Calculated properties

vdW-DF-cx predicts that Ti2CS (space group P63/mmc) has a volume of 12 Å³ per atom. Measurements on it find a volume of 12.49 Å³/atom (diffraction).